First-principles data

Task: estimate the r²SCAN+rVV10 result for ZrSnSSe3 (space group Cm).
Answer: formation enthalpy -0.99 eV per atom

Q: What does DFT (r2SCAN) give for AgBiO(SeO4) (space group C2/c)?
A: The formation enthalpy is -0.73 eV per atom.

Task: estimate the DFT (PBEsol) result for Al6N4PAs (space group P3m1).
Answer: formation enthalpy -0.86 eV per atom

Task: estimate the DFT (r2SCAN) result for ordered Ba0.5Sr0.5ZnOTe (space group P3m1).
Answer: formation enthalpy -1.83 eV per atom

Task: estimate the OFR2 result for Co3Si (space group Pm-3m).
Answer: formation enthalpy -0.24 eV per atom

Task: estimate the revTPSS result for ZrS3 (space group P2_1/m) (remark: it relaxed far from the starting structure).
Answer: formation enthalpy -1.31 eV per atom
Measurements on it find a formation enthalpy of -619.8 kJ/mol, or -1.606 eV/atom (powder, assessed value from Chemical Thermodynamics of Zirconium).

Task: estimate the r²SCAN+U result for RbLiNpBr5 (space group C2/c).
Answer: formation enthalpy -1.91 eV per atom

Q: What does WC give for Ta3RhPt2 (space group P4/mmm)?
A: The formation enthalpy is -0.60 eV per atom.

Task: estimate the DFT (LDA) result for Y3InO (space group Pm-3m).
Answer: formation enthalpy -1.68 eV per atom

Q: What does DFT (PBEsol) give for ordered Zn0.2Cd0.8S0.6Te0.4 (space group P1)?
A: The formation enthalpy is -0.54 eV per atom.

Q: What does r²SCAN+U+rVV10 give for RbCo2CrCl8 (space group R-3)?
A: The formation enthalpy is -1.33 eV per atom.

Q: What does DFT (r2SCAN) give for AlHfVO6 (space group C2)?
A: The formation enthalpy is -3.12 eV per atom.